## CaInRh (Pnma, 12 atoms per cell, cell quoted from ICSD entry 410841)
Measured results
conventional cell volume: 262 Å³

## MgF2 (rutile, tetragonal, P42/mnm, 6 atoms per cell, 300 K, synchrotron powder XRD)
Measured results
conventional cell volume: 65.23 Å³

## GdRh3B (cubic perovskite, Pm-3m, Z = 1, 300 K, powder XRD)
Measured results
conventional cell volume: 72.69 Å³

## Ba3Sn2O7 (I4/mmm, 24 atoms per cell, powder)
Measured results
conventional cell volume: 365.9 Å³